{"formula": "Ba₂Ge₅Si₃O₁₈", "sg": "P6̄", "xc": "an estimate of Ce³⁺'s light (r2SCAN+U ΔSCF and a learned potential's force constants, scaled to measurement)", "estimated Ce³⁺ 5d→4f emission energy [eV]": 3.35}
{"formula": "SrLaAlGeN₄", "sg": "I4̄", "case": "site: Sr", "xc": "an estimate of Ce³⁺'s light (PBEsol ΔSCF and a learned potential's force constants, scaled to measurement)", "estimated Ce³⁺ 5d→4f emission energy [eV]": 1.79}
{"formula": "Gd(CN₂)F", "sg": "Pnma", "xc": "an estimate of Ce³⁺'s light (r2SCAN+U ΔSCF and a learned potential's force constants, scaled to measurement)", "remark": "in a strongly distorted host", "estimated Ce³⁺ 5d→4f emission energy [eV]": 3.24}
{"formula": "Y₂NF₃", "sg": "I4̄2d", "xc": "an estimate of Ce³⁺'s light (r2SCAN+U ΔSCF and a learned potential's force constants, scaled to measurement)", "estimated Ce³⁺ 5d→4f emission energy [eV]": 2.95}